{"formula": "NaY3SiS7 (P63, 24 atoms per cell, diffraction)", "source": "experimental", "unit-cell volume [Å³]": 471.3}
{"formula": "Si (diamond cubic, Fd-3m, 8 atoms per cell, 300 K)", "source": "experimental", "unit-cell volume [Å³]": 160.2}
{"formula": "TbCu4Ag (AuBe5 type, F-43m, Z = 4, powder, X-ray diffraction)", "source": "experimental", "unit-cell volume [Å³]": 365.2}
{"formula": "SnPt (P63/mmc, Z = 2, diffraction)", "source": "experimental", "unit-cell volume [Å³]": 79.65}
{"formula": "NaLuS2 (R-3m, hexagonal axes, 12 atoms per cell, 300 K, diffraction)", "source": "experimental", "unit-cell volume [Å³]": 260.3}
{"formula": "PrHg (A2, possibly ordered as B2, Pm-3m, 2 atoms per cell)", "source": "experimental", "unit-cell volume [Å³]": 54.44}
{"formula": "HfTe5 (Cmcm, 24 atoms per cell, diffraction)", "source": "experimental", "unit-cell volume [Å³]": 790.8}
{"formula": "La5Sn3Br (P63/mcm, Z = 2, diffraction)", "source": "experimental", "unit-cell volume [Å³]": 557.5}
{"formula": "Fe3O4 (Fd-3m, 56 atoms per cell, 298 K)", "source": "experimental", "unit-cell volume [Å³]": 592.1}
{"formula": "Ti2N (I41/amd, Z = 4, diffraction)", "source": "experimental", "unit-cell volume [Å³]": 150.9}
{"formula": "NiS2 (pyrite type, Pa-3, Z = 4, annealed at 900 C and quenched, X-ray powder diffraction)", "source": "experimental", "unit-cell volume [Å³]": 184}
{"formula": "SrMnV2Ag2O8 (C2/c, Z = 4, diffraction)", "source": "experimental", "unit-cell volume [Å³]": 753.3}
{"formula": "CsZr2P3O12 (R-3c, hexagonal axes, Z = 6, diffraction)", "source": "experimental", "unit-cell volume [Å³]": 1586}
{"formula": "C4H4NO (P-1, 40 atoms per cell, 100 K, diffraction)", "source": "experimental", "unit-cell volume [Å³]": 343.7}
{"formula": "CeRu4P12 (filled skutterudite, Im-3, Z = 2)", "source": "experimental", "unit-cell volume [Å³]": 519.3}
{"formula": "Rb (α, cI2, Im-3m, 2 atoms per cell, 298 K)", "source": "experimental", "unit-cell volume [Å³]": 185.5}